LaTlSeS (R3m) by r²SCAN+rVV10 -> hole eff. mass (ab plane) 0.55 m_0, hole effective mass along c 0.28 m_0
CaAg(001) [Cmcm]/Ba$_{2}$ZrO$_{4}$(001) [I4/mmm] junction by r²SCAN+rVV10 -> closest atomic contact across the interface 2.22 angstrom, interface dipole (ID) 2.60 eV
Rb2Mn(SO4)F3 (P21/c) by r²SCAN+U -> valence-band hole effective mass at an angle of 8° to a 3.2 m_0, m$_{h}$ at 8° to the (001) plane normal 24 m_0
LiNa$_{5}$O$_{2}$Se (P4/mmm) by r²SCAN shifted to the HSE06 gap -> RI (long-wavelength limit) 1.77, electronic dielectric constant 3.12, optical constant n at 589 nm 1.89, optical anisotropy Δn in the long-wavelength limit 0.009, Δn at 589 nm 0.039, direct absorption edge (α = 1 μm⁻¹) 2.37 eV
CeNF (R-3m) by HSE06 -> calculated E$_{gap}$ 2.10 eV
Ni$_{2}$CaAs$_{2}$ (P4/nmm) by r2SCAN -> average partial charge on calcium by Bader partitioning 1.41 e, average partial charge on nickel by Bader partitioning -0.11 e, average partial charge on arsenic by Bader partitioning -0.59 e
AlCu$_{2}$LaGe (P4/nmm) by r2SCAN -> bare conduction-electron plasma energy E$_{p}$ 4.80 eV, lowest unscreened intraband plasma energy over electric-field directions 4.39 eV, first (lowest) plasmon energy 14.37 eV, solar absorptance of an opaque sample 43 %, daylight transmission at 10 nm thickness 30 %, width of the hyperbolic region 0.00 eV
W$_{3}$Ti (Fm-3m) by r2SCAN -> average linear thermal expansion coefficient at 100 K 3.3 10⁻⁶/K, average linear thermal expansion coefficient at 200 K 4.9 10⁻⁶/K, average linear thermal expansion coefficient at 300 K 5.3 10⁻⁶/K, average linear thermal expansion coefficient at 400 K 5.5 10⁻⁶/K, average linear thermal expansion coefficient at 500 K 5.6 10⁻⁶/K, average linear thermal expansion coefficient at 700 K 5.7 10⁻⁶/K
hexagonal FeGe (P6/mmm) by vdW-DF3-opt2 -> m$_{spin}$(Fe) 1.45 Bohr magnetons; vs lab value: ordered moment 1.6 μB (single crystal, for Fe, 4.2 K, single-crystal neutron diffraction)
zinc germanium nitride (ZnGeN$_{2}$) (R-3m) by PBEsol -> ΔH$_{f}$ 0.06 eV per atom
Ir$_{4}$MgY$_{2}$Ge$_{3}$ (P-4m2) by r2SCAN -> real part of the relative permittivity at 633 nm 3.0, ε$_{2}$ at 633 nm 18
ordered Cs$_{0.5}$Li$_{0.5}$HgCl$_{3}$ (R-3) by HSE06 -> calculated E$_{gap}$ 3.90 eV
MgH$_{2}$(101) [P4$_{2}$/mnm] on a Ca$_{3}$VN$_{3}$(001) [Cmcm] substrate by r²SCAN+rVV10 with HSE06 band edges -> valence-band offset (MgH$_{2}$ minus Ca$_{3}$VN$_{3}$) -2.39 eV, conduction-band offset (MgH$_{2}$ minus Ca$_{3}$VN$_{3}$) 0.587 eV
ordered BaAu$_{2}$In$_{1.5}$Ga$_{0.5}$ (P-4m2) by r2SCAN -> ΔH$_{f}$ -0.62 eV per atom
Sc$_{4}$La (I4/m) by r2SCAN -> calculated E$_{gap}$ 0.00 eV
Li$_{2}$Rb$_{2}$SiO$_{4}$ (P-1), V$_{\mathrm{O}}$, site 2i at 0.23 0.21 0.9 by r²SCAN with HSE06 band edges (remark: further charges may be stable) -> FWHM at 300 K of the luminescence from hole capture by a centre of charge 0 0.74 eV